Calculated properties

With an estimate of Ce³⁺'s light (r2SCAN+U ΔSCF and a learned potential's force constants), we obtain for Ba₂LuZrHO₅ (space group I4mm, no. 107) an estimated Stokes shift of the Ce³⁺ emission of 0.46 eV and a predicted full width at half maximum of each of the two Ce³⁺ emission sub-bands at room temperature of 316 meV.

Calculations on LuY₂AlO₆ (space group P2₁/c, no. 14) with an estimate of Ce³⁺'s light (r2SCAN+U ΔSCF and a learned potential's force constants) yield an estimated Stokes shift of the Ce³⁺ emission of 0.54 eV and a predicted full width at half maximum of each of the two Ce³⁺ emission sub-bands at room temperature of 296 meV.

Calculations on La3Al5O12 (space group Ia-3d) with an estimate of Ce³⁺'s light (PBEsol ΔSCF and a learned potential's force constants) yield an estimated Stokes shift of the Ce³⁺ emission of 0.30 eV and a predicted full width at half maximum of each of the two Ce³⁺ emission sub-bands at room temperature of 241 meV.

With an estimate of Ce³⁺'s light (r2SCAN+U ΔSCF and a learned potential's force constants), we obtain for NaGdSi2N4 (space group Pca21) an estimated Stokes shift of the Ce³⁺ emission of 0.59 eV and a predicted full width at half maximum of each of the two Ce³⁺ emission sub-bands at room temperature of 305 meV.